ilmenite sodium antimonate by HSE06 -> highest principal lattice thermal conductivity at 300 K from the Peierls–Boltzmann equation with the HSE06 hybrid functional 12.29 W m⁻¹ K⁻¹
Cu6Sn (P-3, #147) by r2SCAN -> average volume per atom 14 Å3/atom
MgV2O4 (I41/a, #88) by DFT (HSE06) -> energy gap Eg of the HSE06 starting point for one-shot GW 2.81 eV
Ca2MoO5 (C2, #5) by r2SCAN -> VB1–VB2 splitting 0.38 eV
YPdSi2 (Pnma, #62), (100) face, outermost layer a half layer of Pd, subsurface Y by r2SCAN -> work function φ 3.6 eV
MgCuZn (P-4m2) by r2SCAN -> average Bader charge of Mg 1.55 e, average Bader charge of Cu -0.84 e, average Bader charge of Zn -0.71 e
U2N3 (P-3m1) by r2SCAN -> site-projected magnetic moment of U 1.25 μ_B
YRuAl5 (P4/mmm, #123) by r2SCAN -> imaginary part of the interband dielectric function at 0.5 eV 62, imaginary part of the interband dielectric function at 0.75 eV 27, imaginary part of the interband dielectric function at 1 eV 19, imaginary part of the interband dielectric function at 1.25 eV 17, imaginary part of the interband dielectric function at 1.5 eV 23, imaginary part of the interband dielectric function at 2 eV 16
TlAmMo2O8 (P4/nnc, #126) by r2SCAN -> electron band mass 2.70 m_e
Y5Ni2Te2 (Cmcm), (021) surface, no spin by r2SCAN -> surface formation energy 0.8 J/m²
Cu3Mo2O9 (Pnma, #62) by HSE06 -> maximum absolute local magnetic moment on Cu (atomic-sphere integration) 0.77 μ_B, maximum absolute local magnetic moment on O (atomic-sphere integration) 0.16 μ_B; vs experimental value: ordered moment = 0.74 μB (for Cu, the largest of the copper sites' moments, at 1.6 K, by neutron diffraction, on a powder)
RbOH (P21/m) by r2SCAN -> C11 42.1 GPa, C12 20.1 GPa, C13 10.2 GPa, C22 38.3 GPa, C23 8.6 GPa, C33 32.3 GPa
MoSSe on PtTeS by r2SCAN+rVV10 -> binding energy per unit area 16.81 meV Å⁻², interlayer distance 3.342 Å, interface dipole potential step -0.252 eV
Ba4ZrN4 (P-1, #2) by r2SCAN -> formation energy from the elements -1.0 eV per atom
CuCoCl3I (P1) by LDA -> magnetic moment 0.7 μB/atom
Au3Sb2 (P-3m1, #164) by r2SCAN -> Au 5d orbital occupancy per atom 9.7, occupied Au 5d band center relative to the Fermi level -4.62 eV, Sb 5s orbital occupancy per atom 1.9, occupied Sb 5s band center relative to the Fermi level -9.33 eV, Sb 5p orbital occupancy per atom 3.4, occupied Sb 5p band center relative to the Fermi level -3.64 eV
Ba3In2P4 (Pnnm, #58) by r2SCAN+rVV10 -> average on-site IFC (Ba) 71 N/m, average on-site IFC (In) 114 N/m, average on-site IFC (P) 100 N/m
Ca2LaPt (Pnma, #62) by r2SCAN -> EFG tensor eigenvalue Vzz for Ca 1.51 ×10²¹ V/m², ηQ(Ca) 0.82, modulus of the calcium nuclear quadrupole coupling e²Qq/h 1.49 MHz, highest Ca NQR frequency 0.297 MHz, ηQ(La) 0.67
Zr4IrAg (P4/mmm, #123) by r2SCAN -> shear modulus G 46.7 GPa, modulus of elasticity 125 GPa, Poisson's ratio ν 0.34, D_calc 9.01 g/cm³, B 127 GPa, universal anisotropy index (5G_V/GR + KV/KR − 6) 0.71
chalcopyrite AgGaSe2 (I-42d) by r2SCAN -> hole polaron binding energy (Fröhlich model) 14 meV, electron Fröhlich polaron binding energy 7 meV
kyanite-type Al2GeO5 (P-1, #2), missing O atom, on the 2i (0.25, 0.51, 0.73) site by HSE06 (remark: further charges may be stable) -> transition level ε(0/+2) measured from the VBM 2.65 eV, transition level ε(0/+2) measured down from the CBM 3.38 eV
La2GaSn (Amm2, #38) by r2SCAN -> imaginary part of the interband dielectric function at 3 eV 13, imaginary part of the interband dielectric function at 5 eV 8.5
P-4m2 CdZnTe2(001) [zincblende (100)] on Fd-3m Si(100), fit 2 by r2SCAN+rVV10 -> shortest interatomic distance across the interface 2.32 Å, interfacial dipole energy -0.625 eV
KTl2SeF (P21/m, #11) by r2SCAN+rVV10 shifted to the HSE06 gap -> c-axis refractive index at 589 nm 2.72, index of refraction along b at a wavelength of 589 nm 3.39, RI at 589 nm (along a) 3.50